How well do first-principles methods describe Pb (Fm-3m)?

Density. Calculations give 10.74 g/cm³ with PBE, 11.03 g/cm³ with r²SCAN, 11.45 g/cm³ with PBEsol and 11.3 g/cm³ with r2SCAN+rVV10. Experiment gives 11.34 g/cm³ (at STP) and 11.4 g/cm³ (fcc, 293 K).

Transverse speed of sound. Calculations give 0.93 km/s with LAK, 1.01 km/s with PBE, 1.1 km/s with revPBE+D3, 0.997 km/s with RPBE, 1.07 km/s with vdW-DF-cx, 1.042 km/s with LDA, 1.06 km/s with AM05, 0.99 km/s with r²SCAN, 1.01 km/s with r2SCAN+D4, 1.02 km/s with r2SCAN+D3, 0.652 km/s with EAM (force field), 1.039 km/s with PBEsol, 1.01 km/s with OFR2 and 1.05 km/s with optB86b-vdW. Experiment gives 690 m/s, or 0.69 km/s (298 K, rolled), 0.7 km/s (isotropic) and 710 m/s, or 0.71 km/s (fcc, 293 K).

Electron-phonon coupling. Calculations give 1.63 with r²SCAN and 1.57 with PBEsol + SOC. In the lab it is 1.55 (approximate), 1.6, 1.5 and 1.12 (by McMillan's formula, inverted McMillan formula from Tc and the Debye temperature).

Thermal expansion at 300 K. Calculations give 31.5 10⁻⁶/K with PET-OMAD-S (machine-learned potential), 26.46 10⁻⁶/K with PBE, 30.64 10⁻⁶/K with r²SCAN, 22.01 10⁻⁶/K with LDA and 23.18 10⁻⁶/K with PBEsol. In the lab it is 29.5 10⁻⁶/K (293 to 373 K), 29 10⁻⁶/K (typical value), 29.1 10⁻⁶/K (fcc, 293 to 373 K) and 29.4 10⁻⁶/K (A1 (fcc), 273 to 373 K).

Longitudinal speed of sound. Calculations give 2.07 km/s with BLYP, 2.17 km/s with RPBE, 2.419 km/s with LDA, 2.203 km/s with EAM (force field), 2.359 km/s with PBEsol, 2.38 km/s with vdW-DF-cx, 2.216 km/s with MACE-MPA-0 (machine-learned potential), 2.35 km/s with PBE+D3, 2.3 km/s with rVV10, 2.31 km/s with r²SCAN, 2.25 km/s with PBE, 2.31 km/s with rev-vdW-DF2, 2.41 km/s with MS2 and 2.37 km/s with revPBE+D3. Experiment gives 2160 m/s, or 2.16 km/s (293 K), 1960 m/s, or 1.96 km/s (298 K, rolled), 2050 m/s, or 2.05 km/s (fcc, 293 K) and 2.25 km/s.

C12. Calculations give 42.6 GPa with r2SCAN+D4, 44.1 GPa with r2SCAN+rVV10, 35.97 GPa with PBE, 40.7 GPa with HSE06, 48.2 GPa with LDA, 51.7 GPa with HSE06+D3, 40.8 GPa with r²SCAN, 39.8 GPa with vdW-DF3-opt2, 31 GPa with RPBE, 40.6 GPa with optB86b-vdW, 28.4 GPa with BLYP, 43.15 GPa with PBEsol, 28.4 GPa with vdW-DF2 and 43.5 GPa with r2SCAN+D3. Measurements give 42.3 GPa (single crystal) and 39 GPa (fcc).

Superconducting temperature. Calculations give 6.5 K with PBEsol + SOC, 6.7 K with PBEsol + SOC, by Allen and Dynes formula, 6.9 K with r2SCAN, by Allen and Dynes formula, 6.7 K with r²SCAN, 6.1 K with PBEsol + SOC, by McMillan's formula and 6.2 K with r2SCAN, by McMillan's formula. Measurements give 7.18 K (fcc), 7.19 K (fcc, bulk metal), 7.193 K (fcc) and 7.2 K (roughly).

Debye temperature. Calculations give 113.9 K with LDA, 95.64 K with LAK, 106 K with PBE, 112.3 K with PBEsol, 117 K with revPBE+D3, 104 K with revPBE, 100 K with B3LYP, 112 K with AM05, 105 K with r²SCAN, 107 K with r2SCAN+D3, 113 K with PBE+D3, 91.09 K with PET-OMAD-S (machine-learned potential), 71.55 K with EAM (force field) and 115 K with HSE06. Experiment gives 88 K (approximate value), 86 K (fcc) and 102 K (fcc).

Heat capacity at 300 K. Calculations give 26.36 J/(K mol Pb) with LDA, 26.66 J/(K mol Pb) with PBE, 26.41 J/(K mol Pb) with PBEsol, 27.3 J/(K mol Pb) with r²SCAN and 26.73 J/(K mol Pb) with PET-OMAD-S (machine-learned potential). In the lab it is 26.9 J/(mol K) (heat capacity, face-centered cubic), 26.7 J/(mol K) (heat capacity, labelled c_v) and 6.41 cal/(mol K) (heat capacity, 298 K).

Shear modulus. Calculations give 6 GPa with PET-OMat-S (machine-learned potential), 13.9 GPa with revPBE+D3, 10.9 GPa with r²SCAN, 13.9 GPa with revTPSS, 11.7 GPa with OFR2, 12.88 GPa with LDA, 12.3 GPa with PBEsol, 11.18 GPa with PBEsol+SOC, 12.9 GPa with HSE06, 12.9 GPa with PBE+D3, 11.3 GPa with SCAN, 11.1 GPa with PBE, 8.52 GPa with EAM (force field) and 11.3 GPa with optB88-vdW. Experiment gives 5.4 GPa.